Calculations on Sr$_3$WO$_6$ (tristrontium tungstate) (C2/m, #12) with r²SCAN yield an average Bader volume per Sr atom of 16.9 Å³, an average Bader volume per W atom of 8.5 Å³ and an average Bader volume per O atom of 14.9 Å³. Calculations on NaAuS$_3$ (C2/c, #15) with r2SCAN+SOC yield a spin splitting of the valence band of 0.00 meV, a coefficient α of the SOC-induced valence-band spin splitting of 0.00 eV Å, a CB spin splitting of 0.00 meV and a spin-splitting parameter α of the conduction band of 0.00 eV Å. With r²SCAN, we obtain for NiV$_2$S$_4$ (C2/m, #12) an elastic stiffness constant C$_{11}$ of 146 GPa, an elastic stiffness constant C$_{12}$ of 34.4 GPa, an elastic stiffness constant C$_{13}$ of 44.0 GPa, an elastic stiffness constant C$_{22}$ of 154 GPa, an elastic stiffness constant C$_{23}$ of 58.0 GPa and an elastic stiffness constant C$_{33}$ of 163 GPa. Calculations on v$_{\mathrm{O}}$ in Ba$_4$AgAuO$_6$ (Cmcm, #63) (site 8f at 0 0.27 0.61) with r2SCAN with HSE06 band edges (remark: further charges may be stable) yield a (+/0) charge transition level above the VBM of 1.08 eV and a (+/0) charge transition level below the CBM of 1.98 eV. With vdW-DF2, we obtain for Ga2TeS4 (C2/m) a volume of 27.0 Å^3/atom. With the study of adsorption in HSE06+D4 (starting from r2SCAN's structures), we obtain for the (001) surface of Ba2C3 (C2/m) (slab: large) an O adsorption energy (HSE06+D4) of 0.07 eV, a S adsorption energy (HSE06+D4) of -1.86 eV and an E$_{ads}$(O) − E$_{ads}$(S) (HSE06+D4) of 1.93 eV. Calculations on γ-indium(II) selenide (R3m, #160) (at 300 K) with r2SCAN+rVV10 yield a lattice thermal conductivity κ$_L$ of 8.2 W/mK, a lattice thermal conductivity without isotope scattering of 8.3 W/mK, a lattice contribution to the thermal conductivity with 100 nm grains of 4.3 W/mK, a lattice thermal diffusivity of 6.1 mm²/s, an isochoric heat capacity Cv of 1.35 MJ/(m³ K) and a specific-heat-weighted anharmonic phonon linewidth in percent of frequency of 0.90. In experiments on it, the thermal conductivity is 0.76 W/(m K) (along c, 295 K, time-domain thermoreflectance). With WC, we obtain for RhCo$_3$ (P$\bar{6}$m2, #187) (on the lattice of FeCo3) an electronic density of states near the Fermi level (within about 0.2 eV) of 1.208 states/eV per atom, a Fermi velocity averaged over the Fermi surface of 2.824 10⁵ m/s, a spin polarization around the Fermi energy of -3.56 % and a largest atomic spin magnetic moment of 1.623 μB. With r²SCAN, we obtain for Fe$_4$CoGa$_2$ (R$\bar{3}$m, #166) a reflectivity at 450 nm of 46 %, a reflectivity at 550 nm of 53 %, a reflectivity at 633 nm of 57 % and a reflectivity at 650 nm of 56 %. With r²SCAN, we obtain for LiMgBN$_2$ (I$\bar{4}$m2, #119) a bulk elastic modulus of 87 GPa. Calculations on Tl2SCl4IBr (I4mm) with GW (G0W0@HSE06) yield a computed energy band gap of 2.95 eV. Calculations on AgPtSbO$_6$ (P$\bar{3}$1c, #163) with r²SCAN yield a magnitude of the Ag spin magnetic moment with spin-orbit coupling of 0.43 μB. With r²SCAN, we obtain for Na$_2$IrF$_6$ (disodium hexafluoroiridate) (P4$_2$/mnm, #136) an average Bader volume per Na atom of 8.2 Å³, an average Bader volume per Ir atom of 12.3 Å³ and an average Bader volume per F atom of 16.0 Å³. Calculations on Ac$_3$Mg$_2$TaO$_9$ (P$\bar{3}$m1, #164) with r²SCAN yield a V$_{zz}$ at the Mg nucleus of 0.007 ×10²¹ V/m², a Mg quadrupolar asymmetry parameter η$_Q$ of 0.00, an abs(C$_Q$) for Mg of 0.032 MHz, a highest Mg NQR frequency of 0.010 MHz, a V$_{zz}$ at the Ta nucleus of -4.11 ×10²¹ V/m² and a Ta quadrupolar asymmetry parameter η$_Q$ of 0.00. Calculations on In$_2$BBi$_3$ (Cm, #8) with HSE yield a computed energy band gap of 0.00 eV. Calculations on Ia-3 Tm2O3(110) on R3m GeTe(11-20) with r2SCAN+rVV10 with HSE06 band edges (remark: 4f levels left out) yield a valence-band edge of Tm$_2$O$_3$ above that of GeTe of -3.35 eV and a conduction-band edge of Tm$_2$O$_3$ above that of GeTe of 1.59 eV. With r2SCAN+rVV10 with HSE06 band edges, we obtain for F$\bar{4}$3m ZnTe(100) contacted by Pm$\bar{3}$m SrTl(100) (remark: this method failed a lab check: a barrier's change between two metals on one substrate) a Schottky barrier to the conduction band of 0.72 eV and a Schottky barrier to the valence band of 1.31 eV. With G0W0 with spin-orbit coupling, we obtain for MgBeSe$_2$ (I$\bar{4}$2d, #122) a computed energy band gap of 4.40 eV. Calculations on C$_{18}$H$_{14}$F$_2$N$_2$Si (P$\bar{1}$, #2) with r2SCAN+rVV10 yield a 2p-projected electron count per C site in the occupied bands of 2.9, a mean energy of the filled carbon 2p states measured from the valence band edge of -4.18 eV, a 2p-projected electron count per F site in the occupied bands of 5.6 and a mean energy of the filled fluorine 2p states measured from the valence band edge of -4.80 eV. With r²SCAN, we obtain for Y$_4$Ag$_3$Ga (R$\bar{3}$m, #166) (remark: metallic, and in good metals electrons carry most of the heat) a bulk modulus divided by modulus of rigidity of 2.50, a longitudinal sound velocity v$_L$ of 4.10 km s⁻¹, a shear-wave speed c$_s$ of 2.09 km s⁻¹, an average sound velocity of 2.34 km s⁻¹, a Debye temperature T$_D$ of 243 K and a κ$_{ph}$,min of 0.56 W/mK. With r²SCAN, we obtain for Ti4Ta2Nb5 (P-1) a magnetic moment per atom of 0.18 Bohr magnetons per atom. Calculations on Cu2BeSiTe4 (I-42m) with r2SCAN+rVV10 yield a copper phonon band centre of 140 1/cm, a beryllium phonon band centre of 397 1/cm, a silicon phonon band centre of 306 1/cm and a tellurium phonon band centre of 121 1/cm. With r²SCAN, we obtain for NiPtSn (P2$_1$/m, #11) a NN Ni–Sn separation of 2.57 angstrom and a NN Pt–Sn separation of 2.67 angstrom. With r2SCAN+rVV10, we obtain for BaLaAuTe$_2$S (Cmcm, #63) an abs(C$_Q$) for S of 14.0 MHz and a highest S NQR frequency of 7.68 MHz.